{"formula": "LiGaTeS", "sg": "Cc", "xc": "r2SCAN", "density-of-states mass of conduction electrons [mₑ]": 0.87, "conduction band effective density of states Nc at 300 K [per cm³]": 2e+19, "E_CB2 − E_CB1 [eV]": 0.16, "hole effective mass mp* [mₑ]": 1.0, "mdh* [mₑ]": 2.4, "Nv at 300 K [per cm³]": 9.1e+19}
{"formula": "In0.75Al0.1875Ga0.0625P/In0.9375Ga0.0625As0.5625P0.4375 on InP(001)", "xc": "HSE06 + spin-orbit coupling", "CBO (In0.9375Ga0.0625As0.5625P0.4375 − In0.75Al0.1875Ga0.0625P) [eV]": -0.499, "VBO (In0.75Al0.1875Ga0.0625P − In0.9375Ga0.0625As0.5625P0.4375) [eV]": -0.359, "calculated band gap of In0.75Al0.1875Ga0.0625P [eV]": 1.636, "calculated band gap of In0.9375Ga0.0625As0.5625P0.4375 [eV]": 0.778}
{"formula": "orthorhombic Mn2(PO4)Cl", "sg": "Pna2_1", "xc": "r²SCAN+U and HSE06", "remark": "signs depend on the cell's orientation", "piezoelectric modulus e15 [C/m2]": -0.21, "piezoelectric modulus e24 [C/m2]": -0.42, "piezoelectric modulus e31 [C/m2]": -0.44, "piezoelectric modulus e32 [C/m2]": -0.31, "piezoelectric modulus e33 [C/m2]": 0.32}
{"formula": "cubic Sc2Ir6P", "sg": "Fm-3m", "xc": "r2SCAN", "unscreened plasma frequency [eV]": 3.69, "vF,rms [×10⁵ m/s]": 4.37, "ρ·λ [×10⁻¹⁶ Ω m²]": 16.2}
{"formula": "hexagonal AuScO2", "sg": "P6_3/mmc", "xc": "r2SCAN", "nearest-neighbour bond length d(Au–O) [angstrom]": 2.04, "nearest-neighbour bond length d(Sc–O) [angstrom]": 2.12}
{"formula": "monoclinic Bi3SbSe3Te3", "sg": "Cm", "case": "neutral F at an interstitial site (F_{i}), 30-atom supercell", "xc": "mBEEF", "remark": "doubtful: the moment doesn't fit the electron count, so bands are partly filled on this k-mesh", "total spin magnetic moment of the cell [μB]": 0.557, "largest atomic spin magnetic moment [μB]": 0.065}
{"formula": "tetragonal Au3Mg", "sg": "I4/mmm", "case": "+2% [001] uniaxial strain", "xc": "MACE-MPA-0 (machine-learned potential)", "volume per atom [Å³/atom]": 17.9, "observed": "unstrained Au3Mg (Cmcm): volume = 16.92 Å³/atom (diffraction)"}
{"formula": "Y4AsPS2", "sg": "P2/m", "xc": "r2SCAN", "11 component of the elastic stiffness tensor in Voigt notation [GPa]": 162, "12 component of the elastic stiffness tensor in Voigt notation [GPa]": 44.4, "13 component of the elastic stiffness tensor in Voigt notation [GPa]": 59.2, "22 component of the elastic stiffness tensor in Voigt notation [GPa]": 168, "23 component of the elastic stiffness tensor in Voigt notation [GPa]": 60.7, "33 component of the elastic stiffness tensor in Voigt notation [GPa]": 152}